Computed values

Crystal	Symmetry	Case	Theory	Cell volume per atom [Å³/atom]	lab value
SiP2O7	P63/m	-1% biaxial strain in the (0001) plane	revTPSS	12	unstrained SiP2O7 (P21/c): volume 11.01 Å³/atom (diffraction)
tetragonal Al5 Cu1	P4/mmm, #123	-	DFT-r2SCAN	15	-
triclinic O7 P2 V1 Zn1	P-1, #2	-	r2SCAN+U	11	-
rhombohedral bismuth chromite (BiCrO3)	R3c, #161	-	r2SCAN+U	12	BiCrO3 (C2/c): volume 11.77 Å³/atom (80 K, diffraction)
monoclinic Ce2 Hf3 N6 Pu1	C2/m, #12	-	DFT-r2SCAN	13	-
orthorhombic Ho3 P1 S2	Immm, #71	-	DFT-r2SCAN	21	-
cubic Be3 Se4 Zn1	P-43m, #215	+0.5% (110) biaxial strain	PET-MAD-S 1.6 (machine-learned potential)	19	-
hexagonal Al2 C1 Nb2	P6_3/mmc, #194	-	DFT-r2SCAN	16	-